Calculated properties

We ran DFT-r2SCAN on monoclinic CeGd$_{4}$P$_{5}$ (C2/m, monoclinic) and found that its atomic volume is 24 Å³ per atom.

We ran r2SCAN+rVV10 on monoclinic C$_{6}$H$_{12}$N$_{2}$O$_{8}$ (P2$_{1}$/c, monoclinic) and found that its density-of-states mass of conduction electrons is 8.5 m₀, its effective density of states in the conduction band at room temperature is 6.2e+20 per cm³, its energy offset of the second conduction band from the first is 0.00 eV, its hole effective mass is 42 m₀, its m*$_{DOS}$,h is 23 m₀ and its N$_{V}$ (300 K) is 2.8e+21 per cm³.

When tetragonal Ag$_{4}$Si (P$\bar{4}$2$_{1}$c, tetragonal) is calculated with DFT-r2SCAN, the ΔE$_{f}$ is 0.1 eV per atom.

When Al migration by the interstitial mechanism in CaAuAl (Pnma) (path: the easiest that leads in all three directions) is calculated with r2SCAN on a learned potential's paths, the migration energy for three-dimensional diffusion is 1.00 eV.

We ran DFT-r2SCAN on tetragonal Y$_{2}$ZrCu (P4/mmm, tetragonal) and found that its worst-axis resistivity scaling figure of merit ρ$_{0}$ × λ is 19.0 ×10⁻¹⁶ Ω m².

Experiment gives GaTe (C2/m) a bulk modulus of 36.1 GPa (high-pressure diffraction). We ran r2SCAN+rVV10 on monoclinic GaTe and found that its bulk modulus B$_{0}$ is 24 GPa.

We ran r2SCAN+rVV10 on HgZn2BeTe4 (P-4m2) and found that its modulus of rigidity is 23 GPa and its Young's modulus E is 61 GPa.

When monoclinic Sc$_{2}$Cr$_{4}$Si$_{3}$C$_{3}$ (C2/c, monoclinic) is calculated with DFT-r2SCAN, the plasma energy ħω_p is 1.33 eV, the Fermi velocity v$_{F}$ (rms) is 1.97 ×10⁵ m/s, the figure of merit ρ$_{0λ}$ is 60.6 ×10⁻¹⁶ Ω m², the smallest principal plasma frequency is 1.00 eV, the highest plasma frequency ω$_{p}$ in any direction is 1.60 eV and the ρλ along the most favorable axis is 45.2 ×10⁻¹⁶ Ω m².

When tetragonal ScNbPt$_{6}$ (P4/mmm, tetragonal) is calculated with DFT-r2SCAN, the atomic volume is 16 Å³ per atom.

We ran MACE-MPA-0 (machine-learned potential) on CoNi2Ge4 (C2/m) and found that its G$_{VRH}$ is 48.97 GPa, its Hill-averaged Young's modulus is 128.1 GPa, its Poisson's ratio (Hill) is 0.308, its longitudinal acoustic velocity (polycrystalline average) is 4.801 km/s, its transverse elastic wave velocity in the polycrystal is 2.531 km/s and its θ$_{D}$^el is 345.6 K.

We ran r2SCAN+U on rhombohedral InV$_{7}$O$_{18}$ (R32, rhombohedral) (remark: the magnetic order is undecided) and found that its total magnetic moment per atom is 0.1 μB per atom.

We ran DFT-r2SCAN on tetragonal NiRhIr$_{6}$ (P4/mmm, tetragonal) and found that its density of states at the Fermi energy including spin-orbit interaction is 0.92 per eV per atom and its binding energy per atom relative to free atoms (SOC included) is 6.00 eV per atom.